{"compound": "rock-salt CaS", "space_group": "Fm-3m", "method": "PBEsol", "mean linear thermal expansion at 300 K in the full quasi-harmonic approximation by PBEsol [10⁻⁶/K]": 14.6, "share of the other modes' expansion at 300 K that stiffening modes cancel, by PBEsol [%]": 0.0, "measured": "linear thermal expansion coefficient = 13.4 10⁻⁶/K (295 to 723.15 K, high-temperature X-ray powder diffraction)"}
{"compound": "1T-FeI2", "method": "PBE", "density [g/cm³]": 4.85, "energy above competing phases [meV/atom]": 58, "cohesive energy [eV/atom]": 2.61, "states at Fermi level [per eV per atom]": 0.98, "measured": "density = 5.31 g/cm³ (hexagonal), cohesive energy = 2.47 eV per atom (heats of formation)"}